Computed values

formula  symmetry  case  functional  remark  result  experiment
SeO2  P42/mbc  -  r2SCAN+rVV10  -  cell volume per atom 14.5 Å³ per atom  volume = 14.75 Å³/atom (286 K, diffraction)
C32H34Cl4O6W2  P-1  -  r2SCAN+rVV10  -  NN H–C separation 1.08 angstrom; NN C–O separation 1.15 angstrom; first-neighbor distance r(C–C) 1.23 angstrom; NN C–Cl separation 1.77 angstrom; NN W–C separation 1.99 angstrom  -
Li2MgBr4  Cmmm  Mg on Li's site, in the growth that favours it most  r2SCAN with HSE06 band edges  further charges may be stable  E_f(q = +1, EF = E_VBM) -3.53 eV; E_f(q = -1, EF = E_VBM) 7.59 eV; E_f(q = -2, EF = E_VBM) 13.71 eV; E_f(q = -3, EF = E_VBM) 19.57 eV  -
wurtzite-derived Mg2PN3  -  -  HSE06+BSE  -  lowest direct exciton binding energy 0.612 eV; n at 589 nm including e–h interaction 2.157  -
NaLi2Sb  #225  -  r²SCAN  -  specific heat at constant volume at 298 K 0.573 J g⁻¹ K⁻¹  -
Cu3(TeO3)Cl3  #2  -  r²SCAN  -  bulk/shear modulus ratio 2.12; longitudinal sound velocity vL 3.63 km s⁻¹; transverse sound velocity 1.95 km s⁻¹; mean sound velocity vm 2.18 km s⁻¹; Debye characteristic temperature 249 K; lower limit of lattice thermal conductivity 0.62 W m-1 K-1  -
silicon(IV) chloride  #14  -  r2SCAN+rVV10 shifted to the HSE06 gap  -  n∞ 1.66; high-frequency dielectric constant ε∞ 2.76; 589 nm refractive index 1.68; Δn(λ → ∞) 0.002; refractive-index anisotropy at 589 nm 0.002; Vd 52  -
TeS4O14  #14  (11-2) surface plane  r2SCAN+rVV10  -  surface energy σ 0.23 J/m^2  -